How well do first-principles methods describe hexagonal InN?

### Electron mobility at 300 K
| source | value | notes |
|---|---|---|
| PBEsol on HSE06 bands with spin–orbit coupling | 4975 cm²/(V s) | calculated |
| expt. | 3200 cm²/(V s) | wurtzite, 298 K, low doping |
| expt. | 3100 cm²/(V s) | 300 K, Hall mobility, relatively pure samples |
| expt. | 3300 cm²/(V s) | - |

### Entropy at 300 K
| source | value | notes |
|---|---|---|
| PET-OMAD-S (machine-learned potential) | 46.9 J/(K mol InN) | calculated |
| r2SCAN | 45.08 J/(K mol InN) | calculated |
| PBEsol | 45.98 J/(K mol InN) | calculated |
| expt. | 43.5 J/(mol K) | standard entropy, hexagonal, 298 K |

### Hole mobility at 300 K
| source | value | notes |
|---|---|---|
| PBEsol on HSE06 bands with spin–orbit coupling | 51.69 cm²/(V s) | calculated |
| expt. | 30 cm²/(V s) | wurtzite, 300 K |

### Volume
| source | value | notes |
|---|---|---|
| r2SCAN+D4 | 15.46 Å³/atom | calculated |
| LDA | 15.1 Å³/atom | calculated |
| optB88-vdW | 16.29 Å³/atom | calculated |
| r2SCAN | 15.64 Å³/atom | calculated |
| HSE06 | 15.45 Å³/atom | calculated |
| PET-OMAD-S (machine-learned potential) | 15.53 Å³/atom | calculated |
| PBEsol | 15.5 Å³/atom | calculated |
| B3LYP | 15.97 Å³/atom | calculated |
| SevenNet-0 (machine-learned potential) | 16.08 Å³/atom | calculated |
| PBE | 16.09 Å³/atom | calculated |
| PET-OMAD-S+D3(BJ) (machine-learned potential) | 15.23 Å³/atom | calculated |
| PBE0 | 15.43 Å³/atom | calculated |
| PET-MAD (a learned potential that was trained on r2SCAN), at its own relaxed structure and not DFT's | 15.55 Å³/atom | calculated |
| PET-OMat (a learned potential that was trained on PBE), at its own relaxed structure and not DFT's | 16.09 Å³/atom | calculated |
| expt. | 15.39 Å³/atom | diffraction |

### Static dielectric constant
| source | value | notes |
|---|---|---|
| HSE06+D3 | 11.7 | calculated |
| HSEsol | 11.9 | calculated |
| HSE06 | 12.3 | calculated |
| expt. | 13.52 | wurtzite |
| expt. | 13.1 | - |
| expt. | 10.5 | wurtzite |

### Lattice constant a
| source | value | notes |
|---|---|---|
| HSE06 | 3.538 Å | calculated |
| PBE0 | 3.536 Å | calculated |
| LDA | 3.503 Å | calculated |
| r2SCAN0 | 3.522 Å | calculated |
| PBE+D3 | 3.555 Å | calculated |
| HSE06+D3 | 3.51 Å | calculated |
| rVV10 | 3.597 Å | calculated |
| PBE | 3.581 Å | calculated |
| PBEsol | 3.537 Å | calculated |
| r2SCAN | 3.551 Å | calculated |
| revPBE+D3 | 3.553 Å | calculated |
| revTPSS | 3.558 Å | calculated |
| vdW-DF-cx | 3.544 Å | calculated |
| RPBE | 3.611 Å | calculated |
| expt. | 3.548 Å | hexagonal |
| expt. | 3.54 Å | wurtzite, 298 K |
| expt. | 3.533 Å | hexagonal |

### Heat capacity at 300 K
| source | value | notes |
|---|---|---|
| PET-OMAD-S (machine-learned potential) | 39.54 J/(K mol InN) | calculated |
| PBEsol | 39.32 J/(K mol InN) | calculated |
| r2SCAN | 39.04 J/(K mol InN) | calculated |
| expt. | 38.64 J/(mol K) | heat capacity, 297 K, differential scanning calorimetry |
| expt. | 41.74 J/(mol K) | heat capacity, wurtzite, 300 K, calorimetry |

### Lattice constant c
| source | value | notes |
|---|---|---|
| revPBE+D3 | 5.744 Å | calculated |
| PBEsol | 5.714 Å | calculated |
| r2SCAN+D4 | 5.705 Å | calculated |
| SCAN | 5.718 Å | calculated |
| PBE0 | 5.7 Å | calculated |
| PBE | 5.789 Å | calculated |
| PBE+D3 | 5.746 Å | calculated |
| vdW-DF3-opt2 | 5.752 Å | calculated |
| revPBE | 5.822 Å | calculated |
| optB88-vdW | 5.78 Å | calculated |
| vdW-DF2 | 5.931 Å | calculated |
| r2SCAN | 5.728 Å | calculated |
| HSE06 | 5.699 Å | calculated |
| LDA | 5.663 Å | calculated |
| expt. | 5.71 Å | wurtzite |
| expt. | 5.693 Å | hexagonal |
| expt. | 5.7 Å | - |
| expt. | 5.704 Å | hexagonal |

### Electron mass
| source | value | notes |
|---|---|---|
| HSE06 with spin–orbit coupling | 0.074 m_e | calculated |
| HSE06 with spin-orbit coupling where it matters, over all directions | 0.08 m_e | calculated |
| expt. | 0.07 m_e | wurtzite, band-edge, recommended value |

### C12
| source | value | notes |
|---|---|---|
| revTPSS | 105 GPa | calculated |
| GFN1-xTB (tight binding) | 56.96 GPa | calculated |
| AM05 | 103 GPa | calculated |
| PET-OMAD-S (machine-learned potential) | 102.5 GPa | calculated |
| PBE | 92.6 GPa | calculated |
| vdW-DF3-opt2 | 100 GPa | calculated |
| HSE06+D3 | 122 GPa | calculated |
| PBE0 | 112 GPa | calculated |
| B3LYP | 95.5 GPa | calculated |
| LDA | 114.3 GPa | calculated |
| r2SCAN0 | 122 GPa | calculated |
| PBEsol | 107.1 GPa | calculated |
| HSE06 | 111 GPa | calculated |
| r2SCAN | 109.9 GPa | calculated |
| expt. | 104 GPa | 298 K |